Computed values

compound  space group  system  functional  remark  result  lab value
C14 ScOs2  -  -  PBEsol  -  C33 323.6 GPa; C44 68.59 GPa; Hill-averaged Poisson ratio 0.378; longitudinal acoustic velocity (polycrystalline average) 4.920 km s⁻¹; transverse acoustic velocity vT in polycrystalline form 2.177 km s⁻¹; Debye temperature from elastic constants 288.6 K  Debye temperature = 319 K (hexagonal Laves C14, MgZn2-type, calorimetric, low-temperature heat capacity)
tetragonal Bi2RuVO6  P4/mmm  at 8 GPa  r2SCAN  doubtful  computed E_gap 0.00 eV  -
CsCl-type RuSi  -  -  LDA  doubtful  density of states within about 0.2 eV of the Fermi energy 0.133 states/eV per atom  -
tetragonal BaAu2S2  I4/mmm  -  r2SCAN  -  ΔEf -0.76 eV/atom  -
CsCl-type MgAu  -  -2.4% uniaxial strain along [001]  PBE  -  average volume per atom 18.1 Å3/atom  unstrained MgAu (Pm-3m): volume = 17.31 Å³/atom (diffraction)
monoclinic LuSCl  P2_1/c  -  HSE06  -  computed smallest valence-to-conduction band separation at the same k-point 3.83 eV  -
hexagonal RbInGe  P6_3/mmc  -  r2SCAN+rVV10  -  density 4.44 g/cc; energy above the convex hull of competing phases 21 meV atom⁻¹; cohesive energy per atom 2.73 eV/atom; D(EF) 0.01 per eV per atom  -
orthorhombic Rb2PdSe2  Immm  -  DD-r2SCANH with spin-orbit coupling  -  computed E_gap 2.22 eV  -